DFT (PBEsol) predicts that AlB2-type MgB2 (P6/mmm) (-1.5% uniaxial strain along [11-20], other dimensions held) has a DOS near E_F (about ±0.2 eV) of 0.228 states/eV per atom, a Fermi-surface average of v_F of 8.563 10⁵ m/s, a Drude ħω_p (rms average over x, y and z) of 7.170 eV, a direction-averaged ρλ of 8.843 10⁻¹⁶ Ω m², a strain energy of 2.809 meV/atom and a uniaxial normal stress (compression negative) of -6.609 GPa. In the lab, unstrained MgB2 (P6/mmm) shows a plasma energy of 6.3 eV (in the basal plane, 295 K, ellipsometry and reflectivity). DFT (r2SCAN) gives CdZn₂Sb₂ (P3̄m1, trigonal) a DOS near E_F (about ±0.2 eV) of 0.226 states/eV per atom. DFT (PBEsol) gives a (0001)-oriented surface of dhcp cobalt metal (P6₃/mmc, hexagonal) (4.0 Å thick film) a DOS near E_F (about ±0.2 eV) of 0.780 states/eV per atom, a near-E_F spin polarization of -57.86 % and a largest atomic spin magnetic moment of 1.738 μB. DFT (r2SCAN) gives Ni₂AgSn (Fm3̄m, cubic) a DOS near E_F (about ±0.2 eV) of 0.531 states/eV per atom and a Fermi-surface average of v_F of 6.581 10⁵ m/s. DFT (PBE) predicts that Si4GeSn3 (P2) (+1.5% shear strain between [001] and [010]) has a DOS near E_F (about ±0.2 eV) of 0.032 states/eV per atom. DFT (PBE) predicts that hexagonal tungsten monocarbide (P6̄m2, hexagonal) (uniaxial strain ∥ [0001]: -2.4%) has a DOS near E_F (about ±0.2 eV) of 0.161 states/eV per atom, a Fermi-surface average of v_F of 5.345 10⁵ m/s, a Drude ħω_p (rms average over x, y and z) of 3.474 eV, an ab-plane unscreened plasma frequency of 3.728 eV, an intraband plasma energy for polarisation parallel to the c axis of 2.897 eV and a direction-averaged ρλ of 22.87 10⁻¹⁶ Ω m². DFT (r2SCAN) gives Ti₂AlC MAX phase (ε_biax = +2% in the (0001) plane) a DOS near E_F (about ±0.2 eV) of 0.318 states/eV per atom, a strain energy of 12.01 meV/atom and a mean in-plane normal stress in the tension-positive convention of 6.740 GPa. DFT (r2SCAN) gives iridium (under an applied pressure of 10 GPa) a DOS near E_F (about ±0.2 eV) of 0.841 states/eV per atom, a Fermi-surface average of v_F of 8.461 10⁵ m/s, a Drude ħω_p (rms average over x, y and z) of 11.04 eV and a direction-averaged ρλ of 3.679 10⁻¹⁶ Ω m². Experimentally, Ir (Fm-3m) has a product of resistivity and mean free path of 3.8 10⁻¹⁶ Ω m² (film, 295 K, by Fuchs' model, Fuchs-Sondheimer fit of resistivity against thickness). SCC-DFTB (tight binding) predicts that elemental silver (ε_biax = -1.5% in the (001) plane) has a DOS near E_F (about ±0.2 eV) of 0.337 states/eV per atom and a Fermi-surface average of v_F of 11.66 10⁵ m/s. BLYP gives gold (ε_biax = -1.5% in the (110) plane) a DOS near E_F (about ±0.2 eV) of 0.295 states/eV per atom, a Fermi-surface average of v_F of 13.67 10⁵ m/s, a Drude ħω_p (rms average over x, y and z) of 8.626 eV, a direction-averaged ρλ of 9.123 10⁻¹⁶ Ω m² and a mean in-plane normal stress in the tension-positive convention of -0.437 GPa. Measurements on unstrained Au (Fm-3m) find a plasma energy of 9 eV. DFT (PBEsol) gives AlB2-type scandium diboride a DOS near E_F (about ±0.2 eV) of 0.307 states/eV per atom, a Fermi-surface average of v_F of 6.070 10⁵ m/s, a Drude ħω_p (rms average over x, y and z) of 5.651 eV, an ab-plane unscreened plasma frequency of 5.798 eV, an intraband plasma energy for polarisation parallel to the c axis of 5.347 eV and a direction-averaged ρλ of 9.711 10⁻¹⁶ Ω m². DFT (r2SCAN) predicts that RuMoCSi (P3m1, trigonal) has a DOS near E_F (about ±0.2 eV) of 0.717 states/eV per atom, a Fermi-surface average of v_F of 3.130 10⁵ m/s, a Drude ħω_p (rms average over x, y and z) of 4.555 eV, an ab-plane unscreened plasma frequency of 5.126 eV, an intraband plasma energy for polarisation parallel to the c axis of 3.112 eV and a direction-averaged ρλ of 9.199 10⁻¹⁶ Ω m². DFT (r2SCAN) predicts that copper has a DOS near E_F (about ±0.2 eV) of 0.286 states/eV per atom, a Fermi-surface average of v_F of 11.41 10⁵ m/s, a Hill shear modulus of 57.54 GPa, a VRH Young's modulus of 154.4 GPa, a single-crystal elastic constant C11 of 200.8 GPa and a single-crystal elastic constant C12 of 143.5 GPa. Experiment gives Cu (Fm-3m) a shear modulus of 44.1 GPa (polycrystal, 298 K, annealed), a Young's modulus of 120 GPa (293 K, soft), a C11 of 176 GPa (single crystal, 0 K) and a C12 of 121 GPa (fcc, single crystal, 298 K). AM05 gives Li₃Si (Pm3̄m, cubic) a DOS near E_F (about ±0.2 eV) of 0.517 states/eV per atom and a Fermi-surface average of v_F of 6.518 10⁵ m/s. PBEsol+SOC predicts that Cu₂MoRu (P4/mmm, tetragonal) has a DOS near E_F (about ±0.2 eV) of 0.717 states/eV per atom and a Fermi-surface average of v_F of 3.528 10⁵ m/s. DFT (PBEsol) predicts that LaRhGa₃ (I4mm, tetragonal) has a DOS near E_F (about ±0.2 eV) of 0.598 states/eV per atom, a Hill shear modulus of 30.82 GPa, a VRH Young's modulus of 83.47 GPa, a single-crystal elastic constant C11 of 134.2 GPa, a single-crystal elastic constant C12 of 56.77 GPa and a single-crystal elastic constant C13 of 85.83 GPa. DFT (PBE) predicts that rock-salt zirconium mononitride (ε_biax = +3.6% in the (001) plane) has a DOS near E_F (about ±0.2 eV) of 0.354 states/eV per atom, a Fermi-surface average of v_F of 9.527 10⁵ m/s, a Drude ħω_p (rms average over x, y and z) of 8.325 eV, an ab-plane unscreened plasma frequency of 8.149 eV, an intraband plasma energy for polarisation parallel to the c axis of 8.667 eV and a direction-averaged ρλ of 6.999 10⁻¹⁶ Ω m². As measured, ZrN (Fm-3m) has a plasma energy of 8.07 eV (film, 295 K, Drude-Lorentz fit to published optical spectra), a plasma energy of 8.07 eV (at room temperature, by spectroscopic ellipsometry, on an epitaxial film) and a plasma energy of 7.35 eV (film, 295 K, Drude-Lorentz fit to published optical spectra). DFT-LDA predicts that CsCl-type TiRu ((110)-plane biaxial strain: +3%, cell clamped out of plane) has a DOS near E_F (about ±0.2 eV) of 0.270 states/eV per atom, a Fermi-surface average of v_F of 6.798 10⁵ m/s, a Drude ħω_p (rms average over x, y and z) of 4.630 eV and a direction-averaged ρλ of 15.73 10⁻¹⁶ Ω m². DFT (PBE) gives CuIr (P3̄m1, trigonal) a DOS near E_F (about ±0.2 eV) of 0.899 states/eV per atom and a Fermi-surface average of v_F of 3.996 10⁵ m/s. DFT (PBEsol) gives fluorite-type NbH2 (Fm-3m) a DOS near E_F (about ±0.2 eV) of 0.321 states/eV per atom, a Fermi-surface average of v_F of 5.572 10⁵ m/s, a Drude ħω_p (rms average over x, y and z) of 6.039 eV and a direction-averaged ρλ of 8.060 10⁻¹⁶ Ω m². DFT-LDA predicts that Ti3CdC (Pm-3m) (on the lattice of Ti3AlC) has a DOS near E_F (about ±0.2 eV) of 0.684 states/eV per atom. DFT (PBE) predicts that a (3 1 1)-oriented surface of nickel (14.5 Å thick film) has a DOS near E_F (about ±0.2 eV) of 1.578 states/eV per atom, a near-E_F spin polarization of -79.56 % and a largest atomic spin magnetic moment of 0.731 μB. r2SCAN+D3(BJ) predicts that ordered IrGe₀.₅Si₀.₅ (Fm3̄m, cubic) has a DOS near E_F (about ±0.2 eV) of 0.490 states/eV per atom, a Fermi-surface average of v_F of 6.135 10⁵ m/s, a near-E_F spin polarization of -11.68 % and a largest atomic spin magnetic moment of 0.535 μB. DFT (PBE) gives B1 tantalum monocarbide a DOS near E_F (about ±0.2 eV) of 0.310 states/eV per atom and a Fermi-surface average of v_F of 9.716 10⁵ m/s.